CsAgSiAs2 (space group Cmme)
functional: r2SCAN+rVV10
hole effective mass along a: 0.12 m_e
effective hole mass parallel to b: 1.4 m_e
hole effective mass along the c axis: 2.3 m_e

Mg4NiTl (space group I422)
functional: PET-OMat-S (machine-learned potential)
frequency of the lowest Γ-point optical mode (negative values denote imaginary frequencies): 54.78 1/cm

anti-ThCr2Si2-type Gd2BiO2, sheared by +4.5% between the [001] and [100] axes
functional: r2SCAN meta-GGA
near-Fermi-level density of states (DOS, window half-width ≈ 0.2 eV): 0.128 states/eV per atom
spin polarization near the Fermi level: -3.24 %
maximum spin magnetic moment on a single atom: 6.912 μ_B
elastic strain energy: 3.150 meV per atom
shear stress τ: 1.076 GPa

Na3MoO4Cl (space group P4/nmm)
functional: LAK
enthalpy of formation: -2.30 eV per atom

TlUSe2Cl (space group P21/m)
functional: r2SCAN+rVV10 shifted to the HSE06 gap
refractive index n in the crystallographic c direction at λ = 589 nm: 2.30
RI (589 nm, ⊥ bc plane): 2.49
refractive index at 589 nm for light polarized along b: 2.77

InCrWO6 (space group P-31c)
functional: r2SCAN+U shifted to the HSE06 gap
long-wavelength refractive index: 2.21
electronic part of the relative permittivity (ε_el): 4.90
n(589 nm): 2.29
birefringence in the long-wavelength limit: 0.121
refractive-index anisotropy at 589 nm: 0.132
Abbe number (ν_d): 20

NaCl(100) [Fm-3m]/Ba2MgWO6(100) [Fm-3m]
functional: r2SCAN+rVV10
separation work: 1.03 J/m²
minimum interfacial distance: 2.45 Å
interface dipole (ID): 0.195 eV

nickel-tungsten amorphous alloy (70 at.% Ni and 30 at.% W)
functional: r2SCAN meta-GGA
remark: a learned potential made the glass; some cells are partly ordered
electrical resistivity at 300 K from the Kubo-Greenwood formula: 139 μΩ cm

Zr2Ru5GaB2 (space group P4/mbm)
functional: r2SCAN meta-GGA
zz component of the Zr electric-field-gradient tensor in its principal axis system: -5.60 ×10²¹ V/m²
Zr-site field-gradient asymmetry parameter: 0.93
magnitude of e²qQ/h at the Zr site: 23.9 MHz
highest ν_NQR(Zr): 6.38 MHz
zz component of the Ga electric-field-gradient tensor in its principal axis system: 3.45 ×10²¹ V/m²
Ga-site field-gradient asymmetry parameter: 0.00

ScHf2TiN4 (space group P2/m)
functional: r2SCAN meta-GGA
single-crystal elastic constant C44: 194 GPa
single-crystal elastic constant C55: 193 GPa
single-crystal elastic constant C66: 178 GPa
single-crystal elastic constant C15: -23.0 GPa
single-crystal elastic constant C25: 22.0 GPa

NiCr5O9 (space group P-3)
functional: r2SCAN+U
average volume per atom: 9.7 Å³/atom

NiAs-type AlAs
functional: r2SCAN+rVV10
calculated energy gap: 0.00 eV
experiment: AlAs (zinc blende, F-43m): band gap = 2.15 eV (300 K, indirect)

PtNi3 (space group R-3m), (10-10) surface, 4.5 Å film
functional: HISS
net magnetic moment μ: 0.83 μ_B/atom

La2RhAu3Ge4 (space group P-4m2)
functional: r2SCAN meta-GGA
hyperbolic bandwidth: 0.00 eV
average interband ε₂ between 800 and 2500 nm: 30

Sr5Sn2P6 (space group Pbam), holes
functional: r2SCAN + SOC
remark: The undoped crystal's own electrons and holes change the coefficient by 10 μV/K or more up to 10¹⁸ per cm³ at 600 K and up to 10¹⁹ at 900 K, and the second set's often at heavier doping and lower temperature too. Those values hang on the gap, and on giving electrons and holes the same relaxation time. r2SCAN usually makes a gap too narrow. HSE06 gives these bands a gap of 1.02 eV
thermoelectric power at 300 K and a carrier density of 1e+18 cm⁻³: 567 μV K⁻¹
thermoelectric power at 300 K and a carrier density of 1e+19 cm⁻³: 368 μV K⁻¹
thermoelectric power at 300 K and a carrier density of 1e+20 cm⁻³: 171 μV K⁻¹
thermoelectric power at 300 K and a carrier density of 1e+21 cm⁻³: 22 μV K⁻¹

GdB3O6 (space group C2/c)
functional: r2SCAN meta-GGA
formation energy relative to the convex hull: 2 meV per atom
cohesive energy: 6.91 eV per atom
crystallographic density D_x: 4.84 g/cm3

ErMnSi (space group Pnma)
functional: r2SCAN meta-GGA
crystallographic density D_x: 7.49 g/cm3

Fe3Al2Si (space group P-3m1), biaxially strained by +2% in the (0001) plane
functional: SevenNet-l3i5 (machine-learned potential)
elastic strain energy: 13.04 meV per atom
avg. in-plane stress (+ = tension): 9.050 GPa

Sc4Mg3Co2 (space group P2/m)
functional: r2SCAN meta-GGA
average volume per atom: 20.5 Å³/atom

Gd2Pd6In (space group P-3m1), +0.75% uniaxial strain along [0001]
functional: PET-OMat-S (machine-learned potential)
average volume per atom: 19.5 Å³/atom

La4In5 (space group P63/mcm)
functional: r2SCAN meta-GGA
minimum lanthanum–indium bond distance d_min: 3.17 Å
distance between nearest indium atoms: 3.37 Å
distance between nearest lanthanum atoms: 3.37 Å

CsHgNpS3 (space group Cmcm)
functional: HSE06 hybrid DFT
calculated smallest direct gap: 1.47 eV

Sr2CaWN4 (space group Pmn21)
functional: r2SCAN meta-GGA
band gap pressure coefficient: 41.1 meV/GPa
calculated band gap volume deformation potential: -3.11 eV
calculated derivative of the smallest direct gap with respect to ln V: 0.14 eV
bulk modulus B: 75.7 GPa

ZnIr2W2O10 (space group P42/mnm), (111) surface
functional: r2SCAN meta-GGA
remark: may be polar
surface energy per unit area: 1.54 J/m²

Ag2NiCr2S6 (space group C2/m), (100) surface, S termination above 2 S
functional: r2SCAN meta-GGA
atom-projected moment m of the Cr atoms closest to the surface: 2.48 μ_B

L12 CrPt3 (space group Pm-3m)
functional: HSE06 hybrid DFT
near-Fermi-level density of states (DOS, window half-width ≈ 0.2 eV): 0.998 states/eV per atom
spin polarization near the Fermi level: 45.39 %
maximum spin magnetic moment on a single atom: 3.483 μ_B
experiment: ordered moment = 2.88 μB (for Cr, polarized neutron diffraction)

La2Pd3Ge5 (space group Ibam)
functional: r2SCAN meta-GGA
worst-axis resistivity scaling figure of merit ρ_0 × λ: 42.6 ×10⁻¹⁶ Ω m²

BiMgCoO5 (space group P21/c)
functional: r2SCAN+U
magnitude of e²qQ/h at the Mg site: 4.45 MHz
highest ν_NQR(Mg): 1.20 MHz
zz component of the Co electric-field-gradient tensor in its principal axis system: 15.9 ×10²¹ V/m²
Co-site field-gradient asymmetry parameter: 0.36
magnitude of e²qQ/h at the Co site: 161 MHz
highest ν_NQR(Co): 34.1 MHz

LiV(PO4)F (space group P-1), at 300 K
functional: r2SCAN+U
κ_L,a: 3.2 W/(m K)
κ_lat (b axis): 5.0 W/(m K)
lattice thermal conductivity κ_l in the c direction: 3.2 W/(m K)

ScAl2CON (space group R-3m)
functional: HSE06 hybrid DFT
calculated energy gap: 1.09 eV

In6SnBi2 (space group C2/m)
functional: r2SCAN+rVV10
average volume per atom: 28.2 Å³/atom

La2NiP2 (space group I4/mmm)
functional: HSE12s
calculated energy gap: 0.00 eV